First-principles data

| crystal | space group | case | method | atomic volume [A^3/atom] | measured |
|---|---|---|---|---|---|
| Ni2ZrSn | Fm-3m | - | rVV10 | 16 | volume 15.45 Å³/atom (diffraction) |
| Rh2Ni3 | R-3m | - | r²SCAN | 12 | - |
| Mn3SbO8 | P63mc | - | r2SCAN+U | 11 | - |
| SrCa4O5 | C2/m | +0.8% biaxial strain in the (001) plane | MACE-MPA-0 (machine-learned potential) | 15 | - |
| NiPtNb2 | Cmmm | - | r²SCAN | 15 | - |
| Sr3ZnO4 | Pm-3m | - | HSE03 | 16 | - |
| PuCuLa2S5 | Cmc21 | - | r²SCAN | 23 | - |
| C32H28N4NiO8 | P-1 | - | r2SCAN+rVV10 | 10 | volume 10.26 Å³/atom (296 K, diffraction) |
| In2BaTe4 | P4/nbm | - | r2SCAN+D3(BJ)-ATM | 38 | - |
| ZrTiTa10 | C2/m | - | HSE | 18 | - |
| brownmillerite In2Sr2O5 | Ima2 | - | r2SCANh | 15 | volume 15.46 Å³/atom (diffraction) |
| ordered In0.25Ga0.75As0.25Sb0.75 | Amm2 | - | PET-OMAD-S (machine-learned potential) | 28 | - |
| C10H16N6S | P-1 | - | r2SCAN+rVV10 | 9 | - |
| Fe5TcHf6 | Immm | - | r²SCAN | 16 | - |
| AlInO2 | I4mm | - | SevenNet-l3i5 (machine-learned potential) | 16 | - |
| HgCuCs2Cl6 | I4/mmm | - | r2SCAN+rVV10 | 28 | - |
| Cu2RhSn | P4/mmm | - | r²SCAN | 14 | - |
| Ga4Ir4LaCa | P4/mmm | - | r²SCAN | 18 | - |
| HfSbSiSe6 | Cm | - | r2SCAN+rVV10 | 29 | - |
| Ru2Mg2P | P4/mbm | - | PET-OMAD-S (machine-learned potential) | 16 | - |
| NS2 | P42nm | - | rev-vdW-DF2 | 19 | - |
| Ba2Pd5In3 | Ibam | - | r²SCAN | 24 | - |
| AlZn4Sc5 | P4/mmm | - | PET-MAD-S 1.6 (machine-learned potential) | 19 | - |
| Tc2Zr13 | I4/m | - | r²SCAN | 22 | - |
| BiSb3P4Te4 | P1 | - | rVV10 | 32 | - |
| Ga2La3Ge3 | Cmcm | - | r²SCAN | 24 | - |
| Mn2BiCaO6 | Pmn21 | - | r2SCAN+U | 11 | - |
| CrBaO4 | I41/a | - | r²SCAN | 16 | CrBaO4 (Pnma): volume 15.38 Å³/atom (diffraction) |
| Mo2TiSi6 | C222 | - | r²SCAN | 14 | - |
| Sc2C | P-3m1 | - | r²SCAN | 18 | - |
| Co2Mn0.5Ti0.5Sn | Fm-3m | random alloy | r²SCAN | 14 | - |
| InGa2AlP4 | C2/m | - | GGA-PBEsol | 17 | - |